{"compound": "amorphous Hf16.67Si16.67O66.67", "system": "Fe at the Si position (Fe_Si), site-averaged", "method": "HSE06 hybrid DFT", "remark": "this method missed its lab check; a learned potential made the glass; only 1 of 6 sites gave a value", "E_vert(0→+1) referenced to the valence band maximum [eV]": -0.32, "unrelaxed charge transition level, energy below E_CBM, 0 → +1 in the 0 geometry [eV]": 6.24}
{"compound": "Pt2Ag3Au4", "space_group": "C2/m", "method": "r2SCAN meta-GGA", "lightness (L*)": 82, "colour parameter a*": 1, "CIELAB b*": 5, "CIELAB chroma": 5}
{"compound": "La2OSe2", "space_group": "Ibam", "method": "r2SCAN shifted to the HSE06 gap", "index of refraction for a-polarized light (589 nm)": 2.64, "index of refraction along b at a wavelength of 589 nm": 2.77, "refractive index along the c axis at 589 nm": 2.68}
{"compound": "Ta2IrS6", "space_group": "C2/m", "method": "r2SCAN+rVV10", "Fermi-level density of states [per eV per atom]": 0.24}
{"compound": "RbCu2VS4", "space_group": "Ama2", "system": "antisite Cu on the vanadium sublattice (Cu_V)", "method": "HSE06 hybrid DFT", "(1+/1−) thermodynamic transition level above the valence band edge [eV]": 0.70, "(1+/1−) thermodynamic transition level below the conduction band edge [eV]": 1.45, "(1−/2−) thermodynamic transition level above the valence band edge [eV]": 1.53, "(1−/2−) thermodynamic transition level below the conduction band edge [eV]": 0.62}
{"compound": "Mg(BF4)2", "space_group": "C2/m", "method": "a hybrid's calculation of manganese's light (HSE06 ΔSCF on r2SCAN+U's structure, scaled to measurement)", "photon energy of Mn(II) emission [eV]": 2.32}
{"compound": "Cu2FeSiS4", "space_group": "Pmn21", "method": "r2SCAN and HSE06", "ε_∞": 6.49, "ε_ion": 1.67, "refractive index n": 2.55, "birefringence": 0.091, "below-gap reflectance": 0.190, "α_e [Å³ per formula unit]": 22.1}
{"compound": "Am5V2O12", "space_group": "C2/m", "method": "r2SCAN+U", "DOS at the Fermi level (SOC included) [per eV per atom]": 0.59}